Simulation summary

Ca2Ir2Zn3In in Cm, Ir-193 Moessbauer spectrometry by r2SCAN meta-GGA -> mean isomer shift against Ir metal 0.76 mm/s
stolzite (PbWO4) by r2SCAN meta-GGA -> elastic constant (C11) 115 GPa, elastic constant (C12) 71.5 GPa, elastic constant (C13) 54.7 GPa, elastic constant (C33) 99.7 GPa, elastic constant (C44) 25.6 GPa, elastic constant (C66) 40.8 GPa
(0001) Hf surface in P6_3/mmc, outermost layer Hf, subsurface Hf by r2SCAN meta-GGA -> work function 4.45 eV [experiment: Hf (cubic, Im-3m): work function 3.53 eV (high-temperature phase, wire heated in vacuum, thermionic emission)]
La5Ir2AgIn2 in P4/mbm by r2SCAN meta-GGA -> unscreened plasma energy of free electrons 2.42 eV, least unscreened plasma energy over polarisations 1.74 eV, lowest plasmon 11.70 eV, plasmonic quality −ε1/ε2 at 633 nm 0.15, sunlight absorbed by an opaque piece 42 %, daylight through a 10 nm film 29 %
Pd4Pt4Al in I4/mmm by r2SCAN meta-GGA -> width of hyperbolic range 0.00 eV, mean interband ε2 from 800 to 2500 nm 57
C11H16ClNO2 in P-1 by HSE06 hybrid DFT -> theoretical least direct gap 4.42 eV, theoretical band gap with spin-orbit coupling 4.41 eV
Sc4NiPd2 in R-3m by r2SCAN meta-GGA -> formation energy -0.61 eV/atom
YAgTe2 in P-42_1m, antisite yttrium on the silver sublattice, in the growth that favours it most by r²SCAN+rVV10 with HSE06 band edges -> formation energy with Fermi level at valence band top (charge +2) 0.37 eV, formation energy with Fermi level at valence band top (charge +1) 1.37 eV, formation energy with Fermi level at valence band top (charge 0) 2.64 eV, formation energy with Fermi level at valence band top (charge -1) 4.37 eV
CoFe in Cmme by r2SCAN meta-GGA -> magnetic moment 2.27 μB/atom [experiment: CoFe (CuZn type, Pm-3m): saturation moment per atom 2.35 μB (0 K, ordered state)]
C12H14IN6O2S in P-1 by r²SCAN+rVV10 -> field gradient Vzz (S) 3.64 ×10²¹ V/m², field gradient's asymmetry (S) 0.70, quadrupole coupling size (S) 6.10 MHz, highest NQR line (S) 3.29 MHz, field gradient Vzz (I) -4.31 ×10²¹ V/m², field gradient's asymmetry (I) 0.90
Sr3Pd2Cu3 in Cmcm by r2SCAN meta-GGA -> formation energy -0.30 eV/atom
Ba6Sr12Ca in R-3 by r2SCAN meta-GGA -> magnetic moment 0.00 μB/atom
NbRuSb half-Heusler by r2SCAN meta-GGA -> bulk modulus 182 GPa
SrCa5Bi6 in P2/m by r²SCAN+rVV10 -> wavelength (dip in reflectance) 430 nm, reflectance (dip in reflectance) 30 %
NaBe2F5 in C2 by r2SCAN meta-GGA -> energy above hull 37 meV/atom, cohesive energy 4.99 eV/atom, density 2.31 g/cm³
FePt5Ag2 in I4/mmm by r2SCAN meta-GGA -> states at the Fermi level 0.48 per eV per atom
Cu2InAlSe2S2 in P1 by r2SCAN meta-GGA -> formation energy -0.72 eV/atom
Ta2IrPd in P4/mmm by r2SCAN meta-GGA -> absorption of a small sphere in water (400 to 700 nm) 13 μm²/μm³, absorption of a small sphere in water (700 to 1350 nm) 4.5 μm²/μm³
La2Rh6SnB in R-3m by r2SCAN meta-GGA -> absorption of a small sphere in water (400 to 700 nm) 19 μm²/μm³, absorption of a small sphere in water (700 to 1350 nm) 4.2 μm²/μm³
YNiGe3 in Cmmm by r²SCAN+rVV10 -> lattice constant a 4.058 Å, lattice constant b 21.435 Å, lattice constant c 4.064 Å [experiment: a = 4.054, b = 21.52, c = 4.062 Å (orthorhombic SmNiGe3-type, 300 K, Cmmm setting, powder x-ray diffraction with Si reference, on the paper's own axes)]
Ca3Mg7Zn4 in C2/m by r2SCAN meta-GGA -> reflectance (450 nm) 69 %, reflectance (550 nm) 75 %, reflectance (633 nm) 80 %, reflectance (650 nm) 80 %
PbSi2CGe2 in P3m1, +2% biaxial strain in the (11-20) plane by r2SCAN meta-GGA -> lowest optical phonon at the zone centre (negative if imaginary) 61.08 cm⁻¹
Mg2FeF6 in P42/mnm by r²SCAN+U -> vibrational free energy (50 K) 56 meV/atom, vibrational free energy (100 K) 55 meV/atom, vibrational free energy (200 K) 46 meV/atom, vibrational free energy (298 K) 29 meV/atom, vibrational free energy (600 K) -63 meV/atom, vibrational free energy (1000 K) -241 meV/atom
YRhPd2B in P4/mmm by r2SCAN meta-GGA -> electrons per atom (filled shells, Y 4d) 1.8, band centre from the Fermi level (filled shells, Y 4d) -3.68 eV, electrons per atom (filled shells, Rh 4d) 8.3, band centre from the Fermi level (filled shells, Rh 4d) -3.17 eV, electrons per atom (filled shells, Pd 4d) 9.2, band centre from the Fermi level (filled shells, Pd 4d) -4.11 eV